DFT results

[HSE06] GdScO3 [Pnma]: computed band gap = 6.18 eV
[HSEsol] Ta5WRu4 [#123]: computed band gap = 0.00 eV
[r2SCAN] AuSi7(P2O7)8 [#2]: crystal density = 3.17 g/cm^3, signed distance to the hull of all other phases (positive above) = 27 meV per atom, E_coh per atom = 5.46 eV atom⁻¹
[HSE06] ordered LiIn0.5Al0.5SeS [#5] (remark: without LO-TO splitting): highest phonon wavenumber at q = 0 (without LO–TO splitting) = 445 1/cm
[r2SCAN+rVV10] Ge4SiS6 [#9], (100) surface, S termination above Ge, from the bulk band edges: valence band maximum below the vacuum level = 5.70 eV
[r2SCAN] CuZn2 [C2/m]: real dielectric function ε1(633 nm) = -7.2, absorptive part ε2 of the complex permittivity for 633 nm light = 7.0
[r2SCAN] InAlP2(001)/Ti3Cu4 interface: γ_int = -0.61 J/m^2
[r2SCAN+U] Cs3Li2PuBr9 [#164]: 5p orbital population per Cs atom (occupied states) = 6.0, centroid of the occupied Cs 5p PDOS (E_VBM = 0) = -6.88 eV, 6d orbital population per Pu atom (occupied states) = 2.4, 5f orbital population per Pu atom (occupied states) = 4.9, centroid of the occupied Pu 5f PDOS (E_VBM = 0) = -2.24 eV, 4p orbital population per Br atom (occupied states) = 5.5
[HSE06] NaLiHgO2 [P3m1]: computed Eg^dir = 1.43 eV, computed Eg (with SOC) = 1.42 eV, computed lowest direct bandgap including spin-orbit interaction = 1.42 eV
[PBEsol+SOC] Pt4PdNi5 [#123]: magnetization M = 0.46 μB/atom
[r2SCAN] ZrTiGa [#194]: average Bader charge of Zr = 0.76 e, average Bader charge of Ti = 0.87 e, average Bader charge of Ga = -1.63 e
[HSE06+SOC] BaMgO2 [#152], electron carriers: thermoelectric power at 300 K and a carrier density of 1e+18 cm⁻³ = -388 μV K⁻¹, thermoelectric power at 300 K and a carrier density of 1e+19 cm⁻³ = -199 μV K⁻¹, thermoelectric power at 300 K and a carrier density of 1e+20 cm⁻³ = -62 μV K⁻¹
[r2SCAN] 6H-BaRuO3, at 600 K: phonon frequency below which 50% of the heat is carried = 61 1/cm, phonon frequency below which 90% of the heat is carried = 217 1/cm
[optB88-vdW] C10H8Br2Cl2N2Pt [#2], at 2 GPa: volume per atom = 11.7 Å³ per atom; vs lab value: C10H8Br2Cl2N2Pt (P-1) at ambient pressure: volume = 13.07 Å³/atom (150 K, diffraction)
[r2SCAN] BaAg2CuF6 [P21/c]: modulus of rigidity (G) = 11.6 GPa, elastic modulus = 32.6 GPa, Poisson's ratio σ = 0.41, crystal density = 5.65 g/cm^3, bulk modulus −V(∂P/∂V) = 54.8 GPa, universal elastic anisotropy index = 3.2
[r2SCAN] Cu6MnWSe8 [#115]: Mn atomic magnetic moment μ(Mn) = 3.48 μ_B